We ran HSE on CeCl8Cu3 in C2/m and found that its calculated band gap is 0.00 eV.
We ran r2SCAN + SOC on free carriers (electrons) in AsP3Si2Zn2 in C2 and found that its Seebeck coefficient at 900 K (doping 1e+18 per cm³) is -640 μV/K, its Seebeck coefficient at 900 K (doping 1e+19 per cm³) is -443 μV/K, its Seebeck coefficient at 900 K (doping 1e+20 per cm³) is -251 μV/K and its Seebeck coefficient at 900 K (doping 1e+21 per cm³) is -101 μV/K.
When holes in CuSCN in P63mc is calculated with r2SCAN + SOC, the Seebeck coefficient at 600 K (doping 1e+18 per cm³) is 651 μV/K, the Seebeck coefficient at 600 K (doping 1e+19 per cm³) is 454 μV/K, the Seebeck coefficient at 600 K (doping 1e+20 per cm³) is 261 μV/K and the Seebeck coefficient at 600 K (doping 1e+21 per cm³) is 97 μV/K.
When half-Heusler TiPtGe in F-43m (+1.5% uniaxial strain along [110]) is calculated with mBEEF, the energy relative to the unstrained cell is 1.677 meV/atom and the uniaxial stress, positive in tension is 2.342 GPa.
When Eu2MoO6Pu in C2/m is calculated with HSE, the calculated least direct gap is 0.09 eV.
We ran MS0 on MoAs2 in Cmc21 and found that its density of states within about 0.2 eV of the Fermi level is 0.160 states/eV per atom.
We ran HSE on calcium indate in Fd-3m and found that its calculated least direct gap is 3.61 eV. In experiments on CaIn2O4 (orthorhombic, Pnma), the band gap is 3.88 eV (powder, diffuse reflectance).
When In2MgSc9 in P4/mmm is calculated with r²SCAN, the quadrupole coupling size (In) is 15.4 MHz and the highest NQR line (In) is 2.57 MHz.
We ran r2SCAN+rVV10 on BaAu2F12 in P-4m2 and found that its field gradient Vzz (Ba) is -3.12 ×10²¹ V/m², its field gradient's asymmetry (Ba) is 0.00, its quadrupole coupling size (Ba) is 17.8 MHz and its highest NQR line (Ba) is 8.90 MHz.
When Br6CdPaTl in P-31c is calculated with r2SCAN+rVV10, the quadrupole coupling size (Br) is 95.3 MHz and the highest NQR line (Br) is 52.7 MHz.
We ran HSE on CoF6SrZn in P-31c and found that its sizes of the largest moments within atomic spheres (Co) is 2.66 μB.
We ran HSE on Ce3ZrO8 in P4/mmm and found that its net moment is 0.00 μB per atom.
When free carriers (electrons) in CuNdO8W2 in P-1 is calculated with r2SCAN + SOC, the highest power factor over relaxation time (300 K) is 9.2 ×10¹⁰ W/(m K² s), the highest power factor over relaxation time (600 K) is 19 ×10¹⁰ W/(m K² s) and the highest power factor over relaxation time (900 K) is 23 ×10¹⁰ W/(m K² s).
When Al3Mg2Ru in P63/mmc is calculated with r²SCAN, the absorption of a small sphere in water (400 to 700 nm) is 14 μm²/μm³ and the absorption of a small sphere in water (700 to 1350 nm) is 5.1 μm²/μm³.
When Ba3Eu2MoO9 in C2/m is calculated with r²SCAN, the site moments (Eu) is 5.87 μB.
We ran SOGGA on CsFH2Mg in P4/mmm and found that its lowest optical phonon at the zone centre (negative if imaginary) is 162.4 cm⁻¹, its mean electronic relative permittivity is 3.605, its long-wavelength refractive index (mean over directions) is 1.899 and its birefringence (extraordinary less ordinary index) is -0.078.